Calculated properties

vdW-DF2 run on In5Al2As4Bi3 (R3m) finished: calculated VBM–CBM gap = 0.00 eV
r²SCAN+rVV10 run on triclinic C6H14F2N2O10Sn2 (P-1, No. 2), at a pressure of 3 GPa finished: average volume per atom = 8.5 Å3/atom [experiment: C6H14F2N2O10Sn2 (P-1) at ambient pressure: volume = 9.83 Å³/atom (diffraction)]
r²SCAN with HSE06 band edges run on ZrNi2Ga on AlGaN2(0001) (remark: this method failed its lab check) finished: φBn = 1.11 eV, φBp = 3.07 eV
DFT (r2SCAN) run on monoclinic Rb2KInF6 (rubidium potassium indium fluoride) (P21/c, No. 14) finished: highest polar longitudinal optical phonon frequency = 489 cm^-1
r²SCAN+U+rVV10 run on monoclinic RbFe12Si16O48 (C2, No. 5) finished: max. atomic moment = 3.92 μB, magnetic polarization J = 0.01 T, energy gain of the FM state over the most stable alternative spin configuration = -38 meV per magnetic atom
DFT (r2SCAN) run on monoclinic Sc2Nb2C3 (scandium niobium carbide) (C2/m, No. 12) finished: average QTAIM atomic volume of Sc = 11.0 Å3, average QTAIM atomic volume of Nb = 15.2 Å3, average QTAIM atomic volume of C = 13.9 Å3
HSE12s run on wolframite-type ScTaO4, +0.75% isotropic strain within the (010) plane finished: lowest q = 0 optical phonon frequency ν_opt (minus sign if imaginary) = 121.8 cm^-1
r²SCAN with HSE06 band edges run on FeSn on AlN(000-1) (remark: this method failed its lab check) finished: φBn = 3.27 eV, φBp = 2.34 eV
DFT (r2SCAN) run on tetragonal intermetallic TiVAu (P4/nmm, No. 129) finished: V-site μ_spin magnitude (incl. SOC) = 1.69 μB
WC run on rhombohedral Rb3LaCl6 (rubidium lanthanum chloride) (R-3, No. 148) (remark: without LO-TO splitting) finished: highest Γ-point phonon frequency = 252 cm^-1
DFT (r2SCAN) run on cubic ordered GaAs0.25P0.75 (P-43m, No. 215) finished: slope of the VB edge energy vs. temperature at T = 300 K in a fixed cell = 0.13 meV/K, fixed-lattice zero-point renormalisation of the valence band edge = 28 meV, VBM renormalization at 300 K without thermal expansion = 53 meV
DFT (r2SCAN) run on zinc-blende SiGe (F-43m), C on Si's site next to Sn on Ge's site, an ordered alloy (remark: C_Si–Sn_Ge(0) can rearrange into a lower defect; C_Si(0) can rearrange into a lower defect; Sn_Ge(0) can rearrange into a lower defect) finished: pair binding energy ((C_Si-Sn_Ge)⁰ formed from C_Si⁰ + Sn_Ge⁰, positive = bound) = 0.37 eV
r²SCAN shifted to the HSE06 gap run on tetragonal CuPtTaO6 (copper platinum tantalum oxide) (P42nm, No. 102) finished: refractive index in the long-wavelength limit = 3.07, ion-clamped dielectric constant = 9.43, real refractive index (589 nm) = 3.20, birefringence Δn at long wavelengths = 0.040, birefringence value (Δn) at λ = 589 nm = 0.350, direct-transition absorption onset at α = 1 × 10⁴ cm⁻¹ = 1.54 eV
r²SCAN + spin-orbit coupling run on monoclinic C7H6CuIN4 (C2, No. 5) (remark: The undoped crystal's own electrons and holes change the coefficient by 10 μV/K or more up to 10¹⁸ per cm³ at 900 K, and the second set's often at heavier doping and lower temperature too. Those values hang on the gap, and on giving electrons and holes the same relaxation time. r2SCAN usually makes a gap too narrow. HSE06 gives these bands a gap of 2.79 eV; The holes are so heavy that they may hop rather than move in bands, which the calculation assumes) finished: intrinsic σ/τ at 900 K = 0.00023 ×10¹⁸ per Ω m s
r²SCAN+SOC run on hexagonal intermetallic CaAgBi (P63/mmc, No. 194) finished: heat of formation = -0.58 eV atom⁻¹
DFT (r2SCAN) run on Sn3Ge2C7 (P3m1) finished: average volume per atom = 13.3 Å3/atom
DFT (r2SCAN) run on tetragonal Zn2GeO4 (P4122, No. 91) finished: energy separation ΔE to the next valence band = 0.00 eV
DFT (r2SCAN) run on Hf2Zr3Rh2 (C2/m) finished: 5d-projected local density of states at the Fermi level per eV per hafnium atom = 1.49, 4d-projected local density of states at the Fermi level per eV per zirconium atom = 1.08, 4d-projected local density of states at the Fermi level per eV per rhodium atom = 0.41
DFT (r2SCAN) run on monoclinic Mg6Ga3Si2Ge (C2, No. 5), -2.4% isotropic strain within the (001) plane finished: lowest q = 0 optical phonon frequency ν_opt (minus sign if imaginary) = 83.39 cm^-1
HSE06 + spin-orbit coupling run on tetragonal Pt5TlAs (platinum thallium arsenide) (P4/mmm, No. 123), p-type conduction finished: peak relaxation-time-normalized power factor at 300 K = 0.19 ×10¹⁰ W/(m K² s), peak relaxation-time-normalized power factor at 600 K = 0.60 ×10¹⁰ W/(m K² s), peak relaxation-time-normalized power factor at 900 K = 0.85 ×10¹⁰ W/(m K² s)
DFT (r2SCAN) run on orthorhombic Hf3Ru4P4 (hafnium ruthenium phosphide) (Immm, No. 71) finished: average partial charge on hafnium by Bader partitioning = 1.72 e, average partial charge on ruthenium by Bader partitioning = -0.38 e, average partial charge on phosphorus by Bader partitioning = -0.91 e
r²SCAN+rVV10 run on K2PdTeSe (Imm2) finished: zz component of the Se electric-field-gradient tensor in its principal axis system = -18.7 ×10²¹ V/m², Se quadrupolar asymmetry parameter ηQ = 0.00
hybrid DFT (HSE06) run on AgCu2PTe4 (I-42m) finished: heat of formation = -0.11 eV atom⁻¹
r²SCAN+rVV10 with HSE06 band edges run on P4/mmm iron palladium (100)/Pnnm platinum dioxide (100) (remark: this method failed a lab check: a barrier's change between two metals on one substrate) finished: φBn = 0.979 eV, φBp = 1.13 eV
r²SCAN + spin-orbit coupling run on cubic ordered Mg0.25Hg0.75S (P-43m, No. 215) (remark: The undoped crystal's own electrons and holes change the coefficient by 10 μV/K or more up to 10¹⁹ per cm³ at 900 K, and the second set's often at heavier doping and lower temperature too. Those values hang on the gap, and on giving electrons and holes the same relaxation time. r2SCAN usually makes a gap too narrow. HSE06 gives these bands a gap of 1.36 eV) finished: 600 K intrinsic carrier concentration = 1.6e+16 cm⁻³, 900 K intrinsic carrier concentration = 3.8e+17 cm⁻³
DFT (r2SCAN) run on monoclinic intermetallic La6CoIrAu2 (P21/c, No. 14) finished: 5d orbital population per Ir atom (occupied states) = 8.0, iridium 5d band centre (filled states only, Fermi level at zero) = -3.03 eV, 5d orbital population per Au atom (occupied states) = 9.5, gold 5d band centre (filled states only, Fermi level at zero) = -5.01 eV
r²SCAN + spin-orbit coupling run on russellite Bi2WO6, p-type conduction finished: S (900 K, doping 1e+18 cm⁻³) = 819 uV/K, S (900 K, doping 1e+19 cm⁻³) = 621 uV/K, S (900 K, doping 1e+20 cm⁻³) = 423 uV/K, S (900 K, doping 1e+21 cm⁻³) = 228 uV/K
DFT (r2SCAN) run on trigonal ordered ZnGa1.75Al0.25 (P-3m1, No. 164) finished: reflectance at 450 nm = 86 %, reflectance at 550 nm = 82 %, reflectance at 633 nm = 78 %, reflectance at 650 nm = 78 %
r²SCAN with HSE06 band edges run on orthorhombic CuAlSeS (I212121, No. 24), Yb_Cu, growth conditions most conducive to defect formation (remark: further charges may be stable) finished: defect formation energy at mid-gap = 1.79 eV
DFT (r2SCAN) run on BaSi6ON8 (Imm2) finished: hole Fröhlich coupling constant = 4.5, electron Fröhlich coupling constant = 3.0
DFT (r2SCAN) run on monoclinic intermetallic La2Ru2Sn (C2/c, No. 15) finished: reflectance at 450 nm = 56 %, reflectance at 550 nm = 53 %, reflectance at 633 nm = 56 %, reflectance at 650 nm = 57 %
DFT (r2SCAN) run on cubic intermetallic ScCo3 (Pm-3m, No. 221) finished: incompressibility = 144 GPa